Simulation summary

compound & space group & system & measured & theory & remark & result \\
\hline
TiTaPt6 & P4/mmm & - & - & DFT (r2SCAN) & - & magnetic moment 0.00 μB/atom \\
ScZr2Sb2 & No. 127 & - & - & DFT (r2SCAN) & - & colour CIELAB (L*) 74; colour CIELAB (a*) 2; colour CIELAB (b*) 3; colour CIELAB (C*) 4 \\
RbKPtC2 & P3m1 & - & - & r2SCAN shifted to the HSE06 gap & - & refractive index at 589 nm (across c) 2.04; refractive index at 589 nm (along c) 4.37 \\
MgPt3Zn2 & No. 123 & - & - & DFT (r2SCAN) & - & shear modulus 71.1 GPa; Young's modulus 188 GPa; Poisson ratio 0.32; density 14.1 g/cm³; hydrostatic bulk modulus 174 GPa; universal anisotropy index 0.75 \\
WSI4 & No. 2 & - & - & HSE06+D3(BJ) & - & computed band gap 1.18 eV \\
FrMg4Bi2Sb & No. 123 & - & - & r2SCAN+rVV10 shifted to the HSE06 gap & - & computed onset above band gap 0.33 eV; onset of direct absorption at 10 per μm 2.57 eV; direct absorption at 589 nm 3.7 per μm; efficiency of an ideal solar cell 0.5 μm thick by direct absorption 27.2 % \\
Sr2LaTe3 & No. 164 & - & - & r2SCAN+rVV10 & - & mean Bader basin volume (Sr) 20.4 Å³; mean Bader basin volume (La) 25.3 Å³; mean Bader basin volume (Te) 49.2 Å³ \\
MgNiSi2O6 & C2/c & at 600 K & - & r2SCAN+U & - & cubic forces at classical thermal displacements percent of harmonic 19; four phonon percent of heat carrying phonons scattering 10; tunnelling percent of conductivity 13 \\
CaPo & Fm-3m & - & density 6.04 g/cm³ (halite type) & HSE06+D3 & - & computed least direct gap 2.69 eV; computed band gap with spin-orbit coupling 1.05 eV; density 6.31 g/cm³; energy above competing phases -442 meV/atom \\
C16H17NO2S & No. 4 & - & - & r2SCAN+rVV10 & - & gap slope with pressure -118 meV/GPa; computed gap slope with log volume 1.28 eV; computed least direct gap slope with log volume 0.95 eV; hydrostatic bulk modulus 10.9 GPa \\
film of SnS(100) on RbLaSe2(0001) & - & - & - & r2SCAN+rVV10 with HSE06 band edges & - & valence offset (film less substrate) -1.07 eV; conduction offset (film less substrate) -2.71 eV \\
C11H12ClN & No. 4 & - & - & r2SCAN+rVV10 & - & field gradient Vzz (N) 2.24 ×10²¹ V/m²; field gradient's asymmetry (N) 0.11; quadrupole coupling size (N) 1.11 MHz; highest NQR line (N) 0.861 MHz; field gradient Vzz (Cl) -4.02 ×10²¹ V/m²; field gradient's asymmetry (Cl) 0.15 \\
Mg4Ir7P6 & No. 229 & - & - & DFT (r2SCAN) & - & interband ε2 (3 eV) 12; interband ε2 (5 eV) 8.3 \\
Hf3NbGaGe7(0 0 1) surface & No. 44 & - & - & DFT (r2SCAN) & on the first side of (001), next to Nb & barrier to splitting gaseous H2 in r2SCAN 0.58 eV; barrier to splitting adsorbed H2 in r2SCAN 0.64 eV; transition-state energy for splitting H2 in r2SCAN 0.58 eV \\
I-copper tungsten sulfide & No. 121 & point defect S_i & - & r2SCAN+rVV10 with HSE06 band edges & - & transition level above valence band (+1/0) 0.48 eV; transition level below conduction band (+1/0) 1.85 eV; transition level above valence band (0/-1) 2.32 eV; transition level below conduction band (0/-1) 0.01 eV \\
Na3Pa2PuTe6 & No. 12 & - & - & r2SCAN+rVV10 & - & sizes of spin moments (with spin-orbit coupling, Pa) 1.23 μB; sizes of spin moments (with spin-orbit coupling, Pu) 5.07 μB \\
Ba2HCl3 & No. 72 & - & - & r2SCAN with spin–orbit coupling & - & valence spin splitting 0.00 meV; valence spin splitting coefficient α 0.00 eV Å; conduction spin splitting 0.00 meV; conduction spin splitting coefficient α 0.00 eV Å \\
orthorhombic strontium bismuth niobate & - & - & volume 13.53 Å³/atom (diffraction) & DFT (r2SCAN) & - & volume 13.9 Å³/atom \\
PbPdF4 & No. 140 & - & - & r2SCAN with spin–orbit coupling & The undoped crystal's own electrons and holes change the coefficient by 10 μV/K or more up to 10¹⁹ per cm³ at 900 K, and the second set's often at heavier doping and lower temperature too. Those values, of which some even have their sign reversed, hang on the gap, and on giving electrons and holes the same relaxation time. r2SCAN usually makes a gap too narrow. HSE06 gives these bands a gap of 2.87 eV; The holes are so heavy that they may hop rather than move in bands, which the calculation assumes & undoped Seebeck coefficient with scattering by density of states (900 K) -692 μV/K \\
Rb2PdCl2FBr & No. 38 & - & - & DFT-LDA & doubtful: it includes the strain energy of another functional's geometry & formation energy -1.68 eV/atom \\
Fr2HfTe3O12 & No. 166 & - & - & hybrid DFT (HSE06) & - & computed band gap 3.32 eV \\
CdHgSSe & No. 31 & - & - & DFT (PBEsol) & - & shear modulus (Hill average) 15.10 GPa; Young's modulus (Hill average) 41.51 GPa; Poisson's ratio (Hill average) 0.375; longitudinal speed of sound in a polycrystal 3.381 km/s; transverse speed of sound in a polycrystal 1.513 km/s; elastic Debye temperature 170.1 K \\
BiSnTe & No. 164 & - & - & r2SCAN+rVV10 & - & computed band gap 0.00 eV \\
Nb4O5(101) grown on AlInN2(110) [wurtzite (10-10)] & - & - & - & r2SCAN+rVV10 & this method failed a lab check: work of separation & work of separation 2.11 J/m² \\